Reported measurements

When NaGeAu (Imm2, Z = 4, diffraction) is measured, the cell volume is 241 Å³.
When K2Si4O9 (high-pressure phase K2SiSi3O9, P63/m, Z = 2) is measured, the cell volume is 360 Å³.